crystal	symmetry	experiment	functional	remark	result
monoclinic PtCuPrO<sub>4</sub>	C2/c	-	DFT-PBE	4f moments left out	largest atomic moment 0.25 μB; magnetisation 0.05 T; size of the spin polarisation at Fermi level 83 %; lead of parallel spins over the best other order 1 meV per magnetic atom
trigonal MoNiBa<sub>2</sub>O<sub>6</sub>	P-3m1	MoNiBa2O6 (Fm-3m): ordered moment = 2.04 μB (for Ni, neutron powder diffraction)	r²SCAN+U	-	largest atomic moment 1.60 μB; magnetisation 0.00 T; lead of parallel spins over the best other order -1 meV per magnetic atom
rhombohedral VLiF<sub>3</sub>	R3c	-	r²SCAN+U	-	largest atomic moment 2.28 μB; magnetisation 0.64 T; lead of parallel spins over the best other order 1 meV per magnetic atom
tetragonal RuMnO<sub>4</sub>	I4<sub>1</sub>md	-	DFT-HSE06	-	largest atomic moment 2.60 μB; magnetisation 0.00 T
triclinic Fe<sub>2</sub>As<sub>2</sub>O<sub>7</sub>	P1	-	DFT-r2SCAN	-	largest atomic moment 3.57 μB; magnetisation 0.00 T; lead of parallel spins over the best other order -253 meV per magnetic atom
Ni2HfTe3	P21/m	-	r²SCAN+rVV10	the magnetic order is undecided	largest atomic moment 0.40 μB; magnetisation 0.07 T; size of the spin polarisation at Fermi level 45 %; lead of parallel spins over the best other order 0.0 meV per magnetic atom
MnGa4	Im-3m	ordered moment = 0.8 μB (for Mn, at 1.5 K, by neutron powder diffraction, on a polycrystal)	DFT-r2SCAN	-	largest atomic moment 1.90 μB; magnetisation 0.00 T; size of the spin polarisation at Fermi level 0.0 %; lead of parallel spins over the best other order -148 meV per magnetic atom
hexagonal BeMn<sub>3</sub>V<sub>3</sub>Si<sub>2</sub>	P-62m	-	DFT-r2SCAN	-	largest atomic moment 2.92 μB; magnetisation 0.00 T; size of the spin polarisation at Fermi level 0.0 %
rhombohedral RhFeBa<sub>2</sub>O<sub>6</sub>	R-3m	-	DFT-r2SCAN	-	largest atomic moment 3.76 μB; magnetisation 0.44 T; size of the spin polarisation at Fermi level 100 %; lead of parallel spins over the best other order 26 meV per magnetic atom
Fe3Co4RhB2	P4/mbm	-	DFT-PBE	-	largest atomic moment 2.87 μB; magnetisation 1.49 T; size of the spin polarisation at Fermi level 2 %; lead of parallel spins over the best other order 116 meV per magnetic atom
NiMnO2(OH)	Cmc21	-	r²SCAN+U	-	largest atomic moment 3.30 μB; magnetisation 0.00 T; lead of parallel spins over the best other order -44 meV per magnetic atom
MnFeOF5	P1	-	r²SCAN+rVV10	-	largest atomic moment 3.74 μB; magnetisation 0.00 T; lead of parallel spins over the best other order -118 meV per magnetic atom
monoclinic PtCoI<sub>6</sub>	C2	-	r²SCAN+U+rVV10	-	largest atomic moment 2.60 μB; magnetisation 0.00 T; lead of parallel spins over the best other order -2 meV per magnetic atom
C14 Fe<sub>2</sub>Hf	-	Fe2Hf (Fd-3m): saturation moment per atom = 1.12 μB (4.2 K, saturation magnetization)	DFT-r2SCAN	-	largest atomic moment 2.56 μB; magnetisation 0.98 T; size of the spin polarisation at Fermi level 15 %; lead of parallel spins over the best other order 94 meV per magnetic atom
orthorhombic FeGdLaC<sub>2</sub>	Pnma	-	DFT-PBE	-	largest atomic moment 6.86 μB; magnetisation 1.07 T; size of the spin polarisation at Fermi level 29 %; lead of parallel spins over the best other order 2 meV per magnetic atom
tetragonal MnNd<sub>2</sub>BaS<sub>5</sub>	I4/mcm	-	DFT-r2SCAN	4f moments left out	largest atomic moment 3.99 μB; magnetisation 0.00 T; lead of parallel spins over the best other order -30 meV per magnetic atom
monoclinic Mn<sub>2</sub>F<sub>5</sub>	P2<sub>1</sub>	-	r²SCAN+U	the magnetic order is undecided	largest atomic moment 4.15 μB; magnetisation 1.21 T; lead of parallel spins over the best other order 0.0 meV per magnetic atom
NaCr3S3	P63/m	-	r²SCAN+rVV10	-	largest atomic moment 3.00 μB; magnetisation 0.00 T; lead of parallel spins over the best other order -355 meV per magnetic atom
CeIr2Ge2	P4/nmm	-	DFT-PBE	-	largest atomic moment 0.55 μB; magnetisation 0.00 T; size of the spin polarisation at Fermi level 0.0 %; lead of parallel spins over the best other order -1 meV per magnetic atom
K3Fe2O4	Fddd	-	DFT-r2SCAN	-	largest atomic moment 3.35 μB; magnetisation 0.00 T; lead of parallel spins over the best other order -157 meV per magnetic atom
B2 CoTi	-	-	DFT-r2SCAN	-	largest atomic moment 1.40 μB; magnetisation 0.39 T; size of the spin polarisation at Fermi level 66 %; lead of parallel spins over the best other order 84 meV per magnetic atom
cubic WTi	Fd-3m	-	DFT-r2SCAN	-	largest atomic moment 0.66 μB; magnetisation 0.30 T; size of the spin polarisation at Fermi level 23 %; lead of parallel spins over the best other order 7 meV per magnetic atom
rhombohedral AlCo<sub>4</sub>MnSc<sub>2</sub>	R-3m	-	DFT-r2SCAN	-	largest atomic moment 3.48 μB; magnetisation 0.00 T; size of the spin polarisation at Fermi level 0.0 %; lead of parallel spins over the best other order -31.2 meV per magnetic atom
cubic FeK<sub>2</sub>Cl<sub>6</sub>	Fm-3m	-	DFT-PBE	-	largest atomic moment 3.27 μB; magnetisation 0.19 T